According to r²SCAN, 6H-perovskite NaBa$_{3}$Ir$_{2}$O$_{9}$ has a basal-plane hole effective mass of 3.1 m_e and a hole effective mass along c of 15 m_e.

According to GGA-PBEsol, Ti$_{5}$Te$_{4}$ (No. 87) has an atomic volume of 20.6 Å^3/atom. In experiments on it, the volume is 21.65 Å³/atom (diffraction).

At the HSE level, Cs3BrCl2 (P-3m1) shows a calculated minimum direct energy gap of 5.80 eV, a calculated band-gap energy (incl. SOC) of 5.63 eV and a calculated min. direct gap (incl. SOC) of 5.63 eV.

According to r2SCAN+U, V9O17 (P-1) (remark: not an altermagnet) has a current spin polarization P (maximized over direction) of 0.00 %, a largest altermagnetic band splitting of 0.00 eV and an average altermagnetic spin splitting of 0.000 eV.

At the r2SCAN+U level, CaCuGe2O6 (P21/c) shows an asymptotic Curie temperature of -3.9 K.

At the r²SCAN level, Ca$_{6}$Ge$_{2}$O (No. 225) shows an E$_{form}$ of -1.12 eV atom⁻¹.

At the r2SCAN+rVV10 level, ordered Mg$_{0.75}$Hg$_{0.25}$Cl$_{2}$ (No. 166) shows an electron DOS effective mass of 0.50 m_e, a conduction-band effective DOS at room temperature of 9e+18 cm⁻³, an energy distance from the lowest conduction band to the next of 2.87 eV, an effective hole mass of 1.8 m_e, a density of states effective mass of holes of 7.1 m_e and a N$_{V}$ (300 K) of 4.7e+20 cm⁻³.

According to r2SCAN+U, CaLa$_{2}$CoO$_{6}$ (No. 2) has a first-neighbor distance r(Co–O) of 1.88 angstrom, a first-neighbor distance r(Ca–O) of 2.23 angstrom and a first-neighbor distance r(La–O) of 2.40 angstrom.